- Al2Re3MoB4 (Amm2): DFT (r2SCAN) cell volume per atom 10.7 Å³ per atom
- SnPtMg (P-62m): DFT (r2SCAN) cell volume per atom 19.1 Å³ per atom
- ZnSeO3·H2O (Cc): r²SCAN+rVV10 computed minimum direct band gap 4.57 eV
- SnZrRu2 (Fm-3m): DFT (PBE) crystallographic density Dx 10.10 g/cm3, signed distance to the hull of all other phases (positive above) -178 meV per atom, cohesive energy per atom 6.29 eV atom⁻¹, DOS at the Fermi level 0.05 per eV per atom
- Hg7Br4 (C2/m): r²SCAN+D4 net magnetic moment μ 0.00 μ_B/atom
- HfTaC2 (P4/mmm): DFT (PBE) cell volume per atom 11.6 Å³ per atom
- Mo2Ti2CN (I-4m2): DFT (r2SCAN) computed E_gap 0.00 eV
- BaBeGeO4 (I-4): DFT (r2SCAN) net magnetic moment μ 0.00 μ_B/atom
- RhBaSi (Pnma): DFT (r2SCAN) crystallographic density Dx 5.50 g/cm3, signed distance to the hull of all other phases (positive above) 121 meV per atom, cohesive energy per atom 4.78 eV atom⁻¹, DOS at the Fermi level 0.25 per eV per atom
- rock-salt SnAs (Fm-3m), at 1.5 GPa: DFT (PBEsol) (remark: without LO-TO splitting) highest-frequency Γ mode without LO–TO splitting 106 cm^-1
- PtNiW (Imm2): DFT (r2SCAN) cell volume per atom 13.7 Å³ per atom
- BiSnCu2 (P-6m2): DFT (PBEsol) cell length a 4.235 Å, c-axis length 5.061 Å
- Ir2KB2 (I4/mmm): DFT (PBE) formation energy from the elements -0.26 eV atom⁻¹
- Ta2Si2N5 (P-6m2): r²SCAN+rVV10 crystallographic density Dx 8.12 g/cm3, signed distance to the hull of all other phases (positive above) 105 meV per atom, cohesive energy per atom 6.85 eV atom⁻¹, DOS at the Fermi level 0.24 per eV per atom
- TiCr3N4 (Pm-3m): DFT (r2SCAN) crystallographic density Dx 5.96 g/cm3, signed distance to the hull of all other phases (positive above) 30 meV per atom, cohesive energy per atom 5.39 eV atom⁻¹, DOS at the Fermi level 0.22 per eV per atom
- double perovskite WMgBa2O6, at 2.5 GPa: DFT (PBEsol) lowest zone-centre optic mode frequency (negative when imaginary) 123.3 cm^-1, directionally averaged lattice thermal conductivity κL at 300 K 7.109 W m⁻¹ K⁻¹, average κL at 300 K (isotopically pure) 7.197 W m⁻¹ K⁻¹
- CoFeRe2Si2 (Ama2): DFT (r2SCAN) formation energy from the elements -0.21 eV atom⁻¹
- K2NiF4-type SnBa2O4, +0.8% uniaxial strain along [001]: HSE06@PBE computed E_gap 4.37 eV
- WMoC (I-4m2): DFT (PBEsol) density of states within about 0.2 eV of the Fermi energy 0.411 states/eV per atom, G_VRH 192.1 GPa, isotropic Young's modulus in the Voigt–Reuss–Hill (VRH) scheme 479.6 GPa, elastic stiffness constant C11 714.9 GPa, elastic stiffness constant C12 112.3 GPa, elastic stiffness constant C13 174.0 GPa
- Ca2AsBr (R-3m): PBEsol+D3 lowest zone-centre optic mode frequency (negative when imaginary) 82.73 cm^-1
- hexagonal La2O3, -1% uniaxial strain along [0001]: DFT (PBE) static dielectric constant ε0 29.5; vs measured: unstrained La2O3 (P-3m1): static permittivity 30 (approximate)
- CuAl2-type Ta2Ni (I4/mcm): MACE-MPA-0 (machine-learned potential) cell volume per atom 15.7 Å³ per atom; vs measured: volume 15.69 Å³/atom (diffraction)
- Mg2LaSi2 (P4/mmm): DFT (r2SCAN) lowest principal value of ρe-ph at 300 K from the r2SCAN functional 17.42 μΩ·cm, r2SCAN electrical resistivity anisotropy ratio (max/min) 2.05, phonon contribution to the resistivity at 77 K (Ziman formula, r2SCAN meta-GGA) 2.69 μΩ·cm, temperature coefficient of resistivity (TCR) due to electron-phonon scattering at 300 K 0.378 % per K, r2SCAN Drude scattering time τ at 300 K 15.6 fs, r2SCAN plasma frequency 3.86 eV
- W2SeTe3, freestanding sheet, +3% uniaxial strain in its plane, at right angles to a shortest lattice vector, other dimensions held: DFT (PBE) lowest zone-centre optic mode frequency (negative when imaginary) 69.94 cm^-1
- BiCsTe2 (R-3m): r²SCAN+rVV10 net magnetic moment μ 0.00 μ_B/atom
- HfCa2P2Br2 (R-3m): r²SCAN+rVV10, without spin-orbit coupling, averaged at 300 K average effective mass of holes 0.29 m0
- MnYO3 (P2_1/c): r²SCAN+U+rVV10 crystallographic density Dx 5.85 g/cm3; vs measured: MnYO3 (hexagonal, P63cm): density 5.14 g/cm³ (single crystal)
- RhRu (P-6m2): DFT (r2SCAN) cell volume per atom 13.6 Å³ per atom
- Li4Pb7 (Immm): PBEsol with the coupling to phonons Sommerfeld constant γ 16.06 mJ/(mol K²)
- Ag2CsPS4 (Ama2): r²SCAN+rVV10 computed E_gap 2.08 eV
- K2S (Fm-3m), +3% uniaxial strain along [111]: DFT (PBE) strain energy per atom 2.049 meV per atom, uniaxial normal stress (compression negative) 0.604 GPa
- PbSnO3 (R3c): r²SCAN with spin-orbit coupling r²SCAN spin-splitting energy ΔE at the CBM 0.000 meV, VBM spin splitting (r2SCAN) 7 meV, αR (CBM, r2SCAN) 0.01 eV Å, valley splitting Δv of the valence band edge at the r²SCAN level 7 meV